DFT results

Sn2Ti4C3 [P-3m1] by DFT (r2SCAN) → volume 13.7 Å^3/atom
Ag3SeI [P21] by r²SCAN+rVV10 → volume 24.4 Å^3/atom
GaNiZr4N2 [P-6m2], under biaxial strain of +0.75% in the (0001) plane by DFT (r2SCAN) → volume 15.6 Å^3/atom
In2Pd2Zr [Pmmn] by DFT (r2SCAN) → volume 20.2 Å^3/atom
C14H16N2O2 [P21] by r²SCAN+rVV10 → volume 8.8 Å^3/atom
Na2InGaSe4 [I-4] by r²SCAN+D3(BJ)-ATM → volume 27.8 Å^3/atom
Ag3Pd6Sb [P2_1/m] by DFT (r2SCAN) → volume 16.3 Å^3/atom
CaF2 [Fm-3m] by revPBE → volume 14.5 Å^3/atom [experimental value: volume 13.59 Å³/atom (298 K, diffraction)]
BeLi4I6 [Cc] by r²SCAN+rVV10 → volume 31.7 Å^3/atom
WPt2Pd2 [C2/m] by DFT-PBEsol → volume 14.7 Å^3/atom
SbNS2F6 [C2/m], at 3 gigapascals by r²SCAN+D3(BJ) → volume 14.5 Å^3/atom
WNbCN [P3m1], at 9 gigapascals by SevenNet-0 (machine-learned potential) → volume 10.7 Å^3/atom
Al3Co2W3 [P-62m], under biaxial strain of +1.2% in the (11-20) plane by DFT (r2SCAN) → volume 14.4 Å^3/atom
Ga12Co6Ba [R-3m] by DFT (r2SCAN) → volume 15.5 Å^3/atom
Mn3O2F4 [P42/mnm] by r²SCAN+U → volume 11.8 Å^3/atom
Mn2HgTe2 [I4/mmm] by r²SCAN+rVV10 → volume 29.2 Å^3/atom